Calculated properties

PBEsol run on ordered Hf0.5Ti0.5N [R3m, no. 160] finished: formation energy = -1.52 eV atom⁻¹
PBEsol run on Al1 In2 N3 [P-3m1, no. 164], +4.5% shear strain between [0001] and [11-20] finished: lowest optical-branch frequency at the BZ center (negative for an imaginary mode) = 106.1 cm-1, mean κ_lat (T = 300 K) = 6.814 W m⁻¹ K⁻¹, κL (⊥ c, 300 K) = 6.894 W m⁻¹ K⁻¹, κph ∥ c at room temperature = 6.654 W m⁻¹ K⁻¹, isotopically pure lattice thermal conductivity κ_pure at room temperature, averaged over x, y and z = 6.818 W m⁻¹ K⁻¹
G0W0 from r2SCAN run on 2H-AlN finished: smallest direct energy gap from single-shot GW with r²SCAN orbitals and eigenvalues = 6.36 eV, direct QP gap minus fundamental QP gap (G_0W_0 from r2SCAN) = 0.00 eV [lab value: band gap 5.9 eV]
HSE06 with spin-orbit coupling run on Mg1 Po1 [P6_3mc, no. 186] finished: calculated band-gap energy = 1.10 eV
r2SCAN+rVV10 run on Mn2Br3Cl3 [R3] finished: crystallographic density Dx = 3.77 g/cm3, cohesive energy of the solid = 3.06 eV atom⁻¹
HSE06 run on H2 Li1 O2 P1 [C2/m, no. 12] finished: calculated smallest direct band-gap energy Eg,dir = 6.83 eV
r2SCAN+rVV10 run on Hg3Ge [R-3m] finished: crystallographic density Dx = 11.85 g/cm3, E_hull (compound itself excluded from the hull) = 133 meV atom⁻¹, cohesive energy of the solid = 1.44 eV atom⁻¹, DOS at EF = 0.36 per eV per atom
r2SCAN+rVV10 run on SrLaSb [I4/mmm] finished: largest atomic magnetic moment = 0.19 μB, saturation magnetization = 0.08 T, modulus of the electron spin polarization P(EF) = 7 %
HSE03 run on ordered Sc0.5Ga0.5N [R-3m, no. 166], at 16 GPa finished: calculated minimum direct band gap = 4.049 eV
the study of a defect (r2SCAN+rVV10, against HSE06's band edges) run on Al1 Ba2 Po5 Y1 [Cmc2_1, no. 36], hydrogen at an interstitial site (H(i)) finished: ΔEf of the defect at midgap under optimal growth conditions for its formation = 1.70 eV, ΔE_form(H_i, q = +1) at the VBM = 1.13 eV
r2SCAN run on Cd1 Cu2 Se4 Si1 [I-4, no. 82] finished: largest principal effective mass of holes = 1.10 m_e, splitting between the top two valence bands at the VBM = 0.00 eV, closest approach in energy of the next band to the lowest conduction band in the vicinity of the CBM = 1.23 eV, minimum energy spacing between the highest and second-highest valence bands near the band edge = 0.00 eV, splitting between the spin-up and spin-down conduction band minima = 0.00 eV, depth of the highest opposite-spin valence state below the valence band maximum = 0.00 eV
r2SCAN+rVV10 run on Cu1 O1 Se1 Y1 [P4/nmm, no. 129] finished: crystallographic density Dx = 6.37 g/cm3, E_hull (compound itself excluded from the hull) = 8 meV atom⁻¹, cohesive energy of the solid = 5.72 eV atom⁻¹
PBEsol run on C1 Hf4 N2 [I4/mmm, no. 139] finished: lowest optical-branch frequency at the BZ center (negative for an imaginary mode) = 128.7 cm-1
r2SCAN+rVV10 run on Cl6 Li1 Nb1 [R-3, no. 148] finished: formation energy = -1.69 eV atom⁻¹
r2SCAN+D4 run on Ga4GeSiS4 [R3m] finished: electron density-of-states effective mass = 0.71 m_e, closest approach in energy of the next band to the lowest conduction band in the vicinity of the CBM = 0.18 eV, lightest principal electron mass = 0.38 m_e, largest principal value of the conduction-band effective mass tensor = 1.22 m_e, energy separation to the next conduction band at the CBM = 0.48 eV, density of states effective mass of holes mdh = 1.15 m_e
PET-MAD-S 1.6 (machine-learned potential) run on ordered Cd0.5Zn0.5S [R3m, no. 160] finished: V/N = 22.4 Å³ per atom
PBEsol+D3(BJ) run on KLaS2 [R-3m], +1.5% biaxial strain in the (0001) plane finished: V/N = 27.3 Å³ per atom [lab value: unstrained KLaS2 (R-3m): volume 28.79 Å³/atom (300 K, diffraction)]
r2SCAN run on Ba1 S2 [C2/c, no. 15] finished: crystallographic density Dx = 3.74 g/cm3, E_hull (compound itself excluded from the hull) = -8 meV atom⁻¹, cohesive energy of the solid = 4.32 eV atom⁻¹ [lab value: density 3.84 g/cm³ (YbS2 type, single crystal, X-ray density, X-ray diffraction)]
r2SCAN run on Ag1 Au1 S1 [Cmme, no. 67] finished: V/N = 25.1 Å³ per atom
r2SCAN run on KIn2Bi3 [P-421m] finished: crystallographic density Dx = 7.29 g/cm3, cohesive energy of the solid = 2.30 eV atom⁻¹, DOS at EF = 0.07 per eV per atom
HSE06 run on BaPtF6 [R-3] finished: calculated smallest direct band-gap energy Eg,dir = 4.98 eV
PET-OMat-S (machine-learned potential) run on C2 V1 Zr1 [P-6m2, no. 187] (remark: without LO-TO splitting) finished: highest optical phonon frequency at Γ = 706 cm-1
PBE+D3(BJ) run on fcc Al, +1% biaxial strain in the (110) plane finished: calculated band-gap energy = 0.00 eV [lab value: unstrained Al (Fm-3m): band gap 0 eV (a metal, no gap)]
r2SCAN run on NaTl-type LiGa finished: crystallographic density Dx = 4.33 g/cm3, cohesive energy of the solid = 2.57 eV atom⁻¹, DOS at EF = 0.08 per eV per atom
PBE run on Ce1 Ga2 Rh2 [P4/nmm, no. 129] finished: formation energy = -0.76 eV atom⁻¹
r2SCAN+D4 run on I1 O1 Pr1 [P4/nmm, no. 129] finished: crystallographic density Dx = 5.96 g/cm3, E_hull (compound itself excluded from the hull) = -156 meV atom⁻¹
LAK run on As1 P2 V3 [Cmcm, no. 63] (remark: doubtful: it includes the strain energy of another functional's geometry) finished: energy of mixing ΔE_mix (reference states: VP and VAs, both in space group P63/mmc) = 7.771 meV atom⁻¹
G0W0 with the Bethe-Salpeter equation (from r2SCAN) run on Cs1 F2 Nb1 O2 [Amm2, no. 38] (remark: estimated for the indirect exciton, with the direct one at 4.20 eV) finished: calculated optical gap E_opt from G_0W_0 plus the Bethe-Salpeter equation = 3.01 eV
r2SCAN run on Cl1 Li1 O3 [P1, no. 1] finished: crystallographic density Dx = 2.25 g/cm3, E_hull (compound itself excluded from the hull) = 159 meV atom⁻¹, cohesive energy of the solid = 2.97 eV atom⁻¹ [lab value: Cl1 Li1 O3 (phase not stated): density 2.631 g/cm³ (293 K)]
EAM (force field) run on Al2 Cu1 Ti1 [P-6m2, no. 187] finished: GH = 28.26 GPa, Young's modulus (Voigt–Reuss–Hill average) = 76.37 GPa, C11 = 144.7 GPa, C12 = 81.59 GPa, C13 = 53.65 GPa, C33 = 115.6 GPa
PBEsol run on cubic PbF2, at 20 GPa finished: bulk modulus K = 163 GPa [lab value: PbF2 (β, Fm-3m) at ambient pressure: bulk modulus 60.7 GPa]
r2SCAN run on Ba2 Cu1 Nb1 O6 [Fm-3m, no. 225] finished: calculated band-gap energy = 0.92 eV